{"compound": "CsCl-type RuSi", "space_group": "Pm-3m, no. 221", "method": "PET-OMAD-S (machine-learned potential)", "isotropically averaged linear thermal expansion coefficient (TEC) at room temperature [10⁻⁶/K]": 9.647, "overall Grueneisen parameter (T = 300 K)": 2.412, "molar heat capacity at constant pressure and 300 K [J/(mol K)]": 45.32, "entropy at 298.15 K [J/(mol K)]": 49.88}
{"compound": "Sr2Tl2O3", "space_group": "I2_13, no. 199", "method": "a learned potential, quasi-harmonic to first order, at constant pressure, on a structure that the potential relaxed and DFT didn't", "constant-pressure heat capacity at room temperature from a machine-learning potential [J/(mol K)]": 165.9}
{"compound": "delafossite AlCuO2", "space_group": "R-3m, no. 166", "measured": "linear thermal expansion coefficient = 4.1 10⁻⁶/K (delafossite, along c, 298 to 1273 K), linear thermal expansion coefficient = 11.2 10⁻⁶/K (delafossite, along a, 298 to 1273 K), linear thermal expansion coefficient = 4.1 10⁻⁶/K (delafossite, along c)", "method": "DFT (PBEsol)", "wavenumber of the lowest-lying optical phonon at the Brillouin zone centre (negative if imaginary) [1/cm]": 154.8, "isotropically averaged linear thermal expansion coefficient (TEC) at room temperature [10⁻⁶/K]": 6.582, "α⊥c(300 K) [10⁻⁶/K]": 9.093, "αc at room temperature [10⁻⁶/K]": 1.562, "overall Grueneisen parameter (T = 300 K)": 1.157, "molar heat capacity at constant pressure and 300 K [J/(mol K)]": 71.36}
{"compound": "BaSiF6", "space_group": "R-3m, no. 166", "method": "r2SCAN, quasi-harmonic to first order, at constant pressure", "r2SCAN-calculated heat capacity Cp at room temperature [J/(mol K)]": 157.6}
{"compound": "Al", "measured": "linear thermal expansion coefficient = 23.8 10⁻⁶/K (mean value), Grüneisen parameter = 2.17 (fcc), heat capacity = 5.82 cal/(mol K) (face-centered cubic), standard entropy = 28.3 J/(mol K) (298.15 K, evaluated compilation)", "method": "DFT (PBE)", "isotropically averaged linear thermal expansion coefficient (TEC) at room temperature [10⁻⁶/K]": 20.79, "overall Grueneisen parameter (T = 300 K)": 2.105, "molar heat capacity at constant pressure and 300 K [J/(mol K)]": 24.01, "entropy at 298.15 K [J/(mol K)]": 27.47}
{"compound": "Co3S8", "space_group": "R-3", "system": "double counting: fixed, kelvin: 600", "method": "PBEsol+DMFT at 600 K with a fixed double counting", "minimum of the magnetic-ion character at the VBM and at the CBM (DMFT, 0 if gapless or if the gap is set by a wide band) [%]": 0.0, "electronic heat capacity coefficient by DMFT [mJ/(mol K²)]": 15}
{"compound": "cubic perovskite CsCaCl3", "space_group": "Pm-3m", "system": "temperature: 300", "method": "self-consistent phonons (a learned potential corrected by PBEsol, on DFT's structure as the potential relaxed it when warm)", "F_vib(300 K) from SCPH with a PBEsol-corrected MLIP [meV/atom]": -60.0, "lattice vibrational contribution to the entropy at room temperature within SCPH on a PBEsol-corrected potential [J/(mol K)]": 220.5, "lowest dynamically stable temperature from SCPH with a PBEsol-corrected potential [K]": 90}
{"compound": "Nb3AsTe3", "space_group": "P6_3/m, no. 176", "method": "r2SCAN, harmonic, at constant volume", "lattice specific heat at 298 K in the harmonic approximation (r2SCAN) [J/(mol K)]": 165.2}
{"compound": "Sr3BiN", "space_group": "Pm-3m", "system": "element: Sr", "method": "r2SCAN, harmonic", "upper bound over lower bound of the lowest forbidden phonon frequency range (DFT-r2SCAN, 1 if there is none)": 1.1, "zero-point energy (r2SCAN) [meV/atom]": 26.4, "r²SCAN-calculated S_vib at 298 K [J/(mol K)]": 202.5, "lattice specific heat at 298 K in the harmonic approximation (r2SCAN) [J/(mol K)]": 118.0, "mean vibration frequency of strontium atoms with the r²SCAN meta-GGA [1/cm]": 109, "square root of the one-axis MSD of strontium atoms at 298 K calculated with the r²SCAN functional [Å]": 0.110}
{"compound": "B2 GaIr", "method": "DFT (PBEsol)", "isotropically averaged linear thermal expansion coefficient (TEC) at room temperature [10⁻⁶/K]": 9.590, "overall Grueneisen parameter (T = 300 K)": 2.478, "molar heat capacity at constant pressure and 300 K [J/(mol K)]": 48.46, "entropy at 298.15 K [J/(mol K)]": 69.80}
{"compound": "Be2NiCo2Si", "space_group": "Cmcm, no. 63", "system": "element: Ni", "method": "a learned potential, harmonic, at constant volume, on a structure that the potential relaxed and DFT didn't", "harmonic vibrational heat capacity at T = 298 K using a machine-learning force field (MLFF) [J/(mol K)]": 120.0}
{"compound": "BaBOF3", "space_group": "Cc, no. 9", "method": "a learned potential, harmonic, on a structure that the potential relaxed and DFT didn't", "ω_upper/ω_lower of the lowest phonon gap (MLIP, 1 if none)": 1.04, "zero-point vibrational energy (ZPVE) from a machine-learning interatomic potential [meV/atom]": 78.4, "vibrational entropy at 298 K from a machine-learning potential [J/(mol K)]": 126.6}
{"compound": "Y2ZrH8", "space_group": "R-3m", "method": "a learned potential, harmonic, at constant volume, on a structure that the potential relaxed and DFT didn't", "harmonic vibrational heat capacity at T = 298 K using a machine-learning force field (MLFF) [J/(mol K)]": 111}
{"compound": "WC-type MoC", "measured": "MoC (phase not stated): standard entropy = 8.2 cal/(mol K) (298 K)", "method": "PET-OMAD-S (machine-learned potential)", "entropy at 298.15 K [J/(mol K)]": 28.24}
{"compound": "InAg2Au", "space_group": "P-3m1, no. 164", "method": "DFT (PBEsol)", "wavenumber of the lowest-lying optical phonon at the Brillouin zone centre (negative if imaginary) [1/cm]": 49.04, "isotropically averaged linear thermal expansion coefficient (TEC) at room temperature [10⁻⁶/K]": 21.71, "α⊥c(300 K) [10⁻⁶/K]": 26.40, "αc at room temperature [10⁻⁶/K]": 12.34, "overall Grueneisen parameter (T = 300 K)": 2.970, "molar heat capacity at constant pressure and 300 K [J/(mol K)]": 104.44}
{"compound": "SiGe3O8", "space_group": "Immm, no. 71", "method": "PET-OMAD-S (machine-learned potential)", "isotropically averaged linear thermal expansion coefficient (TEC) at room temperature [10⁻⁶/K]": 5.643, "overall Grueneisen parameter (T = 300 K)": 1.265, "molar heat capacity at constant pressure and 300 K [J/(mol K)]": 201.4, "entropy at 298.15 K [J/(mol K)]": 153.6}